Pd₂Pt₂Cu (R3̄m) by r²SCAN => atomic volume 15 Å³/atom
Ni₃InAs (Pbcm) by r²SCAN => N_3d(EF) of Ni in states/(eV·Ni atom) 0.55, N_5s(EF) of In in states/(eV·In atom) 0.048, N_5p(EF) of In in states/(eV·In atom) 0.26, N_4s(EF) of As in states/(eV·As atom) 0.047, N_4p(EF) of As in states/(eV·As atom) 0.31
InSiSe₃ (P3̄1m), at 300 kelvin by r2SCAN+rVV10 => median group velocity vg of the heat carriers in the most thermally resistive direction 1.5 km s⁻¹, median lifetime of the phonons responsible for heat conduction along the hardest heat-flow direction 64 ps
CoCuF4 (P-421m), 2 + 2 superlattice by PBEsol+DMFT => theoretical electronic band gap 6.1 eV
Y₇In₃N₂ (Cmmm) by GGA-PBEsol => atomic volume 22 Å³/atom
Be5PtTe6 (P42/mmc), temperature: 300 by Boltzmann equation in the hybrid HSE06 => mean phonon thermal conductivity at room temperature from Boltzmann transport with the HSE06 hybrid functional 28.20 W m⁻¹ K⁻¹, HSE06-BTE phonon thermal conductivity at room temperature, minimised over all directions 9.63 W m⁻¹ K⁻¹, max/min LTC anisotropy at room temperature (DFT-HSE06 + BTE) 3.89, HSE06-BTE average phonon linewidth normalized by frequency at room temperature 0.24 %, wave-like tunneling fraction of κL at room temperature from the Boltzmann transport equation with HSE06 0.94 %
Bi₂Ti₂O₇ (Fd3̄m) by HSE => magnetic moment 0.0 μB per atom
Rb₃HTe (Pm3̄m) by r2SCAN+rVV10 => K/μ 1.36, longitudinal wave speed cL 2.90 km s⁻¹, vt 1.77 km s⁻¹, average sound velocity 1.95 km s⁻¹, characteristic Debye temperature Θ 179 K, κL,min 0.34 W m⁻¹ K⁻¹
C9H17NO2 (P-1) by HSE => theoretical electronic band gap 6.6 eV
VRu₃ (P6₃/mmc) by r²SCAN => average atomic basin volume of vanadium from Bader analysis 9.0 Å³, average atomic basin volume of ruthenium from Bader analysis 14.9 Å³
HgInAlTe₂Se₂ (P1) by r2SCAN+rVV10 => magnitude of the Al quadrupole coupling constant 2.57 MHz, highest pure quadrupole resonance frequency of aluminum 0.747 MHz
P63/mmc Zr3Al3C5(0001) on I41/amd ScPO4(100) by r2SCAN+rVV10 => shortest distance across the interface 1.85 Å, dipole-induced potential shift at the interface -1.05 eV
BaSrH₂Se (Cmcm) by r²SCAN => electron effective mass along [100] 0.34 mₑ, conduction-band effective mass along c 0.44 mₑ, me*[010] 0.90 mₑ
V₆CrSi (Amm2) by r²SCAN => magnetic moment 0.0 μB per atom
Ga3Al2P3S3 (Pmm2) by r²SCAN => theoretical electronic band gap 2.2 eV
Hf₄BN₃ (Pm3̄m) by RPA@r2SCAN => heat of formation -1.5 eV atom⁻¹
B2 TiOs (Pm-3m), electrons by HSE06+SOC => Seebeck coefficient at 900 K and a carrier concentration of 1e+18 cm⁻³ 1 μV K⁻¹, Seebeck coefficient at 900 K and a carrier concentration of 1e+19 cm⁻³ 1 μV K⁻¹, Seebeck coefficient at 900 K and a carrier concentration of 1e+20 cm⁻³ 0 μV K⁻¹, Seebeck coefficient at 900 K and a carrier concentration of 1e+21 cm⁻³ -3 μV K⁻¹
TiRh₂ (Pnma), (100) face, 10.5-Å-thick slab by GGA-PBEsol => E_vac − EF 4.3 eV
Hf₂Ru₃Sb₂ (R3m), (011̄5) face, Ru-terminated, with Hf and Ru beneath, from the bulk band edges by HSE => E_vac − E_VBM 3.8 eV
KPbPmBr₆ (P3̄1c) by r2SCAN+rVV10 (remark: 4f levels left out) => E above hull 50 meV per atom, density ρ 4.28 g/cm3, formation energy E_f calculated with spin–orbit coupling (SOC) -1.699 eV atom⁻¹
CuHg₂AlTe₄ (I4̄), temperature: 900, bands: hse06, carriers: holes, doping: 19 by AMSET without the carriers' screening of phonons (r2SCAN's bands fitted to HSE06's, with spin-orbit coupling) => S (AMSET, p = 10¹⁹ cm⁻³, T = 900 K) 412 μV K⁻¹, AMSET power factor S²σ at optimal hole doping at 900 K 17.5 μW/(cm K²), maximum p-type power factor along the best axis at 900 K from AMSET 17.6 μW/(cm K²), AMSET peak σS² along the most favorable axis divided by σS² along the least favorable axis at equal p-type doping and 900 K 1.0, maximum p-type thermoelectric figure of merit at 900 K (assumed κL) 0.89
LuNb₃(PO₄)₆ (R3) by r²SCAN => E above hull 0.0 meV per atom, cohesive energy 6.02 eV atom⁻¹, density ρ 3.43 g/cm3
Na3LiS4 (P-6m2) by derived from AFQMC on cohesion (with the RPA's size correction) => correlation part of the cohesive energy 1.20 eV atom⁻¹
Y₃GaS₆ (Cmc2₁) by HSE => theoretical largest energy gap near the Fermi level 3.091 eV, theoretical energy gap between occupied and unoccupied states 3.091 eV [expt.: band gap 2.88 eV (powder, optical absorption edge)]
La₄AsPTe₂ (Pmm2), (001) biaxial strain, ε = -3% by r2SCAN+SOC => density of states within about 0.2 eV of the Fermi energy 0.321 states/eV per atom
Ca₂GeSiN₄ (I4̄) by r²SCAN => strongest IR peak position 636 cm-1, intensity of the strongest IR band 2717 km/mol, total IR intensity 8734 km/mol, highest polar longitudinal optical phonon frequency 936 cm-1
monoclinic HfO₂, Lu atom occupying a Hf lattice site paired with a Zr atom occupying a Hf lattice site by HSE => total magnetization for charge state q = +1 2 μ_B, total magnetization for charge state q = 0 1 μ_B, total magnetization for charge state q = -1 0 μ_B
Ta2VCN2 (Cm) by r²SCAN => heat of formation -1.0 eV atom⁻¹
Cu3AuAl2 (C2/m) by r²SCAN => g(EF) 0.22 per eV per atom
Cs₃CaHg₂F₉ (P3̄m1) by r2SCAN shifted to the HSE06 gap => n(0) 1.61, high-frequency dielectric constant ε∞ 2.58, refractive index at 589 nm 1.62, Δn(λ → ∞) 0.003, birefringence value (Δn) at λ = 589 nm 0.005, Abbe number 44
La₂Rh₃PtSn₄ (P4̄m2) by r²SCAN => heat of formation -0.8 eV atom⁻¹
BiOsO₄ (Pnna) by HSE => theoretical electronic band gap 1.6 eV